Simulation summary

| crystal | space group | case | observed | functional | remark | result |
|---|---|---|---|---|---|---|
| Sb3S3O | P63/m | - | - | LDA | doubtful | density of states N(E) averaged over approximately EF ± 0.4 eV 0.292 states/eV per atom |
| hexagonal ordered Hf0.5Zr0.5B2 | No. 191 | 1 + 1 superlattice | Hf0.5Zr0.5B2 (alloy, P6/mmm): Young's modulus = 528.2 GPa (98% dense, micro-indentation) | HSE06 | - | density of states N(E) averaged over approximately EF ± 0.4 eV 0.087 states/eV per atom; Hill-averaged shear modulus GH 258.1 GPa; E_Hill 580.0 GPa; elastic stiffness coefficient c11 621.4 GPa; elastic stiffness coefficient c12 59.40 GPa; elastic stiffness coefficient c13 120.1 GPa |
| monoclinic ordered La2Ru2Al0.5Ga0.5 | No. 5 | - | - | TM | - | density of states N(E) averaged over approximately EF ± 0.4 eV 0.686 states/eV per atom; mixing enthalpy with respect to C2/c La2Ru2Al and C2/c La2Ru2Ga 0.327 meV atom⁻¹ |
| hexagonal Ti2InN | No. 194 | - | - | optB88-vdW | - | density of states N(E) averaged over approximately EF ± 0.4 eV 0.546 states/eV per atom |